Computed values

r2SCAN meta-GGA gives V₃CrRh (C2/m, no. 12) a convex hull distance ΔE_hull of 133 meV atom⁻¹, a cohesion energy of 4.75 eV atom⁻¹, a Fermi-level density of states of 0.84 per eV per atom, an unenhanced Sommerfeld coefficient γ of 9.90 mJ/(mol K²) and a ρ_calc of 7.79 g/cm3.

r2SCAN, harmonic predicts that HfZr₃O (Pm3̄m, no. 221) has a first phonon band gap edge ratio from r2SCAN (upper/lower, 1 when there is no gap) of 1.64, a zero-point energy (ZPE) calculated with r2SCAN of 37.8 meV atom⁻¹ and a S_vib(298 K, r2SCAN) of 157.0 J/(mol K).

r2SCAN meta-GGA predicts that SrPd₃Al₂ (P6/mmm, no. 191) has a convex hull distance ΔE_hull of 0.0 meV atom⁻¹, a cohesion energy of 4.40 eV atom⁻¹, a Fermi-level density of states of 0.22 per eV per atom, an unenhanced Sommerfeld coefficient γ of 3.12 mJ/(mol K²) and a ρ_calc of 6.91 g/cm3.

r2SCAN+rVV10 predicts that Na(CH₄ON₂)Cl·H₂O (C2, no. 5) has a heat capacity Cv at 50 K of 44 J/(mol K), a heat capacity Cv at 100 K of 87 J/(mol K), a heat capacity Cv at 200 K of 135 J/(mol K), a heat capacity Cv at 298 K of 168 J/(mol K), a heat capacity Cv at 600 K of 222 J/(mol K) and a heat capacity Cv at 1000 K of 257 J/(mol K).

r2SCAN+rVV10 predicts that amorphous In79Zn21 oxide (remark: a learned potential made the glass) has a lattice vibrational entropy at 300 K of 2.72 k_B per atom and a zero-point energy per atom of 59.0 meV atom⁻¹.

r2SCAN meta-GGA gives CaGe(SO4)3 (R3c) a heat capacity Cv at 50 K of 44 J/(mol K), a heat capacity Cv at 100 K of 112 J/(mol K), a heat capacity Cv at 200 K of 207 J/(mol K), a heat capacity Cv at 298 K of 269 J/(mol K), a heat capacity Cv at 600 K of 359 J/(mol K) and a heat capacity Cv at 1000 K of 396 J/(mol K).

Experiment gives Mn3Al10 (P63/mmc) a density of 3.708 g/cm³ (X-ray). r2SCAN meta-GGA predicts that phi-Mn₃Al₁₀ has a convex hull distance ΔE_hull of 0.0 meV atom⁻¹, a cohesion energy of 3.72 eV atom⁻¹, a Fermi-level density of states of 0.33 per eV per atom, an unenhanced Sommerfeld coefficient γ of 10.1 mJ/(mol K²) and a ρ_calc of 3.75 g/cm3.

r2SCAN meta-GGA predicts that K₂Sn₂Si₂O₇ (P3̄m1, no. 164) has a vibrational entropy S_vib at T = 50 K of 27 J/(mol K), a vibrational entropy S_vib at T = 100 K of 90 J/(mol K), a vibrational entropy S_vib at T = 200 K of 200 J/(mol K), a vibrational entropy S_vib at T = 298 K of 289 J/(mol K), a vibrational entropy S_vib at T = 600 K of 476 J/(mol K) and a vibrational entropy S_vib at T = 1000 K of 630 J/(mol K).

When BaPtP (P213) is measured, the Sommerfeld coefficient is 2.7 mJ/(mol K²) (from 2.0 to 3.2 K, from the heat capacity, on a polycrystal). r2SCAN meta-GGA predicts that BaPtP (P2₁3, no. 198) has a convex hull distance ΔE_hull of 0.0 meV atom⁻¹, a cohesion energy of 4.96 eV atom⁻¹, a Fermi-level density of states of 0.31 per eV per atom, an unenhanced Sommerfeld coefficient γ of 2.19 mJ/(mol K²), a ρ_calc of 8.51 g/cm3 and an energy of formation including the spin-orbit interaction of -1.239 eV atom⁻¹.

Experimentally, GeSe (Pnma) has a standard entropy of 78.241 J/(mol K) (298 K). r2SCAN+D4, harmonic gives germanium(II) selenide (GeSe) (Cmcm, no. 63) a first phonon band gap edge ratio from r2SCAN (upper/lower, 1 when there is no gap) of 1, a zero-point energy (ZPE) calculated with r2SCAN of 30.2 meV atom⁻¹ and a S_vib(298 K, r2SCAN) of 76.0 J/(mol K).

r2SCAN, harmonic gives Ca3Cd2As2Se2 (R-3m) a first phonon band gap edge ratio from r2SCAN (upper/lower, 1 when there is no gap) of 1, a zero-point energy (ZPE) calculated with r2SCAN of 25.3 meV atom⁻¹ and a S_vib(298 K, r2SCAN) of 342.0 J/(mol K).

r2SCAN meta-GGA gives Ti₆GeBi₂ (P6̄2m, no. 189) a convex hull distance ΔE_hull of 12 meV atom⁻¹, a cohesion energy of 4.44 eV atom⁻¹, a Fermi-level density of states of 0.58 per eV per atom, an unenhanced Sommerfeld coefficient γ of 12.33 mJ/(mol K²), a ρ_calc of 7.63 g/cm3 and an energy of formation including the spin-orbit interaction of -0.356 eV atom⁻¹.

r2SCAN meta-GGA predicts that Nb₃Au (Pm3̄n, no. 223) has an orientation-averaged linear thermal expansion coefficient αL(300 K) of 7.779 ppm/°C, a Grüneisen constant γ at 300 K of 1.946, a CP(T = 300 K) of 100.80 J/(mol K) and an entropy S at T = 298.15 K of 152.80 J/(mol K).

r2SCAN+rVV10, harmonic predicts that (NF₃)(CF₄) (R3m, no. 160) (remark: relaxed again to a c axis 13% shorter than its try's) has a first phonon band gap edge ratio from r2SCAN (upper/lower, 1 when there is no gap) of 4.27, a zero-point energy (ZPE) calculated with r2SCAN of 85.6 meV atom⁻¹ and a S_vib(298 K, r2SCAN) of 255.6 J/(mol K).

r2SCAN meta-GGA predicts that HfNi2Sn2 (P4/nmm) has a convex hull distance ΔE_hull of 355 meV atom⁻¹, a cohesion energy of 4.57 eV atom⁻¹, a Fermi-level density of states of 0.35 per eV per atom, an unenhanced Sommerfeld coefficient γ of 4.15 mJ/(mol K²), a ρ_calc of 9.84 g/cm3 and an energy of formation including the spin-orbit interaction of -0.134 eV atom⁻¹.

PBEsol+DMFT gives CrAl (Fd3̄m, no. 227) ((110) in-plane biaxial strain of +3%) a γel of 1.532 mJ/(mol K²).

PBEsol+DMFT predicts that InNiSb (F-43m) has a γel of 3.009 mJ/(mol K²).

r2SCAN meta-GGA predicts that YSc3Ga4 (P4/mmm) has a convex hull distance ΔE_hull of 89 meV atom⁻¹, a cohesion energy of 4.06 eV atom⁻¹, a Fermi-level density of states of 0.42 per eV per atom, an unenhanced Sommerfeld coefficient γ of 7.84 mJ/(mol K²) and a ρ_calc of 5.31 g/cm3.

r2SCAN meta-GGA gives Li6PS5I (Cc) a vibrational entropy S_vib at T = 50 K of 36 J/(mol K), a vibrational entropy S_vib at T = 100 K of 107 J/(mol K), a vibrational entropy S_vib at T = 200 K of 238 J/(mol K), a vibrational entropy S_vib at T = 298 K of 341 J/(mol K), a vibrational entropy S_vib at T = 600 K of 547 J/(mol K) and a vibrational entropy S_vib at T = 1000 K of 708 J/(mol K).

r2SCAN meta-GGA predicts that LaMg7Zn5 (Imm2) has a convex hull distance ΔE_hull of 1 meV atom⁻¹, a cohesion energy of 1.97 eV atom⁻¹, a Fermi-level density of states of 0.27 per eV per atom, an unenhanced Sommerfeld coefficient γ of 8.5 mJ/(mol K²) and a ρ_calc of 4.16 g/cm3.

r2SCAN+rVV10 predicts that Bi₃S₄ (R3̄m, no. 166) has a convex hull distance ΔE_hull of 113 meV atom⁻¹, a cohesion energy of 3.17 eV atom⁻¹, a Fermi-level density of states of 0.32 per eV per atom, an unenhanced Sommerfeld coefficient γ of 5.32 mJ/(mol K²), a ρ_calc of 6.84 g/cm3 and an energy of formation including the spin-orbit interaction of -0.244 eV atom⁻¹.

a learned potential, harmonic, at constant volume, without any electrons' part, on a structure that the potential relaxed and DFT didn't gives K3NaGa4O8 (Pca21) a harmonic heat capacity at 298 K by a learned potential of 317 J/(mol K).

r2SCAN meta-GGA predicts that Co₂NiInN (P4/mmm, no. 123) has a convex hull distance ΔE_hull of 71 meV atom⁻¹, a cohesion energy of 4.28 eV atom⁻¹, a Fermi-level density of states of 0.44 per eV per atom, an unenhanced Sommerfeld coefficient γ of 5.20 mJ/(mol K²) and a ρ_calc of 9.03 g/cm3.

r2SCAN meta-GGA predicts that Ni₉Pt₂Cu (P4/mmm, no. 123) has a convex hull distance ΔE_hull of 29 meV atom⁻¹, a cohesion energy of 4.80 eV atom⁻¹, a Fermi-level density of states of 1.10 per eV per atom, an unenhanced Sommerfeld coefficient γ of 31.0 mJ/(mol K²), a ρ_calc of 11.82 g/cm3 and an energy of formation including the spin-orbit interaction of -0.038 eV atom⁻¹.